Compound, Symmetry, System, Method, Remark, Result, lab value
monoclinic Ag2Hg7P8Br6, #12, -, DFT (r2SCAN), -, electron density-of-states effective mass 0.99 m0; conduction-band effective DOS at 300 K 2.5e+19 per cm³; ΔE to next CB 0.68 eV; effective mass of holes 0.83 m0; hole density-of-states effective mass 1.6 m0; valence band effective density of states Nv at 300 K 5e+19 per cm³, -
orthorhombic SiC, #65, P = 6 GPa, DFT-LDA, "doubtful: the k-mesh, or the interpolation on it, may be too coarse; without LO-TO splitting", ω_max(Γ) 1473 cm⁻¹, "SiC (3-layer polytype, F-43m) at ambient pressure: highest zone-centre phonon = 795 cm⁻¹ (Raman)"
Ca2Zn, I4/mcm, -, DFT (PBEsol), "doubtful: the k-mesh, or the interpolation on it, may be too coarse", highest Gamma-point phonon wavenumber of the calculated cell 175.1 cm⁻¹, -
monoclinic Ba2MgGa2P4, #12, missing Ga atom, r2SCAN with HSE06 band edges, further charges may be stable, (1+/1-) level relative to the valence band maximum 0.30 eV; (1+/1-) level's depth below the conduction band minimum 0.61 eV; (1-/3-) level relative to the valence band maximum 0.89 eV; (1-/3-) level's depth below the conduction band minimum 0.02 eV, -
MgLa2FeO6, C2/m, at 6 GPa, DFT (r2SCAN), "doubtful: the run may have ended in a false, metastable or unconverged electronic or spin state", density of states within about 0.2 eV of the Fermi energy 0.406 states/eV per atom; near-EF spin polarization -100 %, -
NaNbO3, R3c, -, DFT (r2SCAN), -, shear modulus G 52.7 GPa; Young's modulus (Y) 138 GPa; Poisson ratio 0.31; mass density 4.55 g/cc; bulk modulus 118 GPa; universal anisotropy index A^U 1.2, "NaNbO3 (Pbcm): bulk modulus = 157.5 GPa (298 K); NaNbO3 (lueshite, Pbcm): density = 4.575 g/cm³ (X-ray density)"
monoclinic Ti4Ta5Nb4, #12, -, DFT (r2SCAN), -, formation enthalpy 0.04 eV per atom, -
tetragonal MgHg2CdS4, #121, -, r2SCAN+rVV10, -, Vzz(S) -4.85 ×10²¹ V/m²; sulfur electric field gradient (EFG) asymmetry parameter 0.62; magnitude of e²qQ/h at the S site 8.13 MHz; highest ν_NQR(S) 4.32 MHz, -
Cs2C2O4, P21/c, -, DFT (r2SCAN), -, effective mass of electrons 4.10 m0, -
RbIF8, P4/nmm, -, DFT (r2SCAN), -, average Bader volume of Rb 25.3 Å³; average Bader volume of I 7.5 Å³; average Bader volume of F 13.8 Å³, -
hexagonal RbKHgP, #186, -, DFT (PBEsol), -, lowest optical phonon frequency at Γ (imaginary shown as negative) -36.07 cm⁻¹, -
orthorhombic ScNbO4, #30, "O self-interstitial, at the defect's most favorable μ limit", r2SCAN with HSE06 band edges, -, defect formation energy at mid-gap 2.51 eV, -